DFT results

compound & symmetry & system & theory & remark & result & measured \\
\hline
monoclinic Ce₄N₂Te₃ & C2/m & - & hybrid DFT (HSE06) & - & calculated smallest valence-to-conduction band separation at the same k-point 1.07 eV & - \\
YMn2Si2C & P4/mmm & - & DFT (r2SCAN) & - & Fermi-level DOS projected onto Y 4d orbitals (per eV per Y atom) 0.32; Fermi-level DOS projected onto Mn 3d orbitals (per eV per Mn atom) 0.49; Fermi-level DOS projected onto Si 3p orbitals (per eV per Si atom) 0.15; Fermi-level DOS projected onto C 2p orbitals (per eV per C atom) 0.19 & - \\
amorphous Sb29Ge21S50 & - & - & r2SCAN+rVV10 & a learned potential made the glass & constant-volume specific heat (harmonic approximation, 100 K) 0.228 J/(g K); constant-volume specific heat (harmonic approximation, 150 K) 0.285 J/(g K); constant-volume specific heat (harmonic approximation, 200 K) 0.316 J/(g K); constant-volume specific heat (harmonic approximation, 250 K) 0.334 J/(g K); constant-volume specific heat (harmonic approximation, 300 K) 0.345 J/(g K); constant-volume specific heat (harmonic approximation, 400 K) 0.357 J/(g K) & - \\
hexagonal Zr₆SiAs₂ & P6̄2m & - & r2SCAN+D3(BJ)+SOC & - & DOS within ~0.2 eV of EF 0.304 states/eV per atom & - \\
Sr2PdAl2 & C2/c & - & DFT (r2SCAN) & - & reflectance at a wavelength of 450 nm 48 %; reflectance at a wavelength of 550 nm 57 %; reflectance at a wavelength of 633 nm 56 %; reflectance at a wavelength of 650 nm 56 % & - \\
P6/mmm YCu₅(101̄0)/Cmcm YGe₃(010) junction & - & - & r2SCAN+rVV10 & - & closest atomic contact across the interface 2.36 Å; work function of the film minus that of the substrate -1.54 eV & - \\
R-3m NaInSe2(10-14) on P-43m Cu3TaSe4(100) & - & - & r2SCAN+rVV10 with HSE06 band edges & - & VBO (film relative to the substrate) -0.20 eV; CBO (film relative to the substrate) -0.81 eV & - \\
orthorhombic Be₄Te₃Se & Amm2 & +1% biaxial strain parallel to (010) & AM05 & - & lowest ω_opt(Γ) (< 0 if imaginary) 29.51 1/cm & - \\
trigonal AISe & P3m1 & - & r2SCAN+rVV10 & - & L* 57; color coordinate a* 0.00; b* value -7; CIELAB chroma C* 7 & - \\
hexagonal manganese diboride & P6/mmm & - & revTPSS & - & average volume per atom 7.5 Å³/atom & volume = 7.93 Å³/atom (diffraction) \\
rhombohedral V₃Mn₃Sb₂ & R32 & - & MGGAC & doubtful: a missing or small moment may come from starting with too little spin, or none & DOS within ~0.2 eV of EF 0.857 states/eV per atom & - \\
rhombohedral Fe₃SnGe & R3̄m & (101̄1) facet, FeGe-terminated, with Sn beneath & DFT (r2SCAN) & - & atom-projected moment m of the Fe atoms closest to the surface 2.90 μ_B & - \\
triclinic BaHfSnTe₅ & P1̄ & - & DFT (r2SCAN) & - & ΔEf -0.93 eV atom⁻¹ & - \\
orthorhombic AgHgInSe₃ & C222₁ & temperature: 600, bands: hse06, carriers: electrons, doping: 19 & strained cells' levels (r2SCAN, without spin-orbit coupling) & - & CBM deformation potential E_def 2.5 eV & - \\
ZrTi4In & Cmmm & - & DFT (r2SCAN) & - & L* 80; color coordinate a* 1; b* value 1; CIELAB chroma C* 1 & - \\
hexagonal Co₅Ni & P6̄2m & - & DFT (r2SCAN) & - & shear modulus 88 GPa; Young's modulus of elasticity 234 GPa & - \\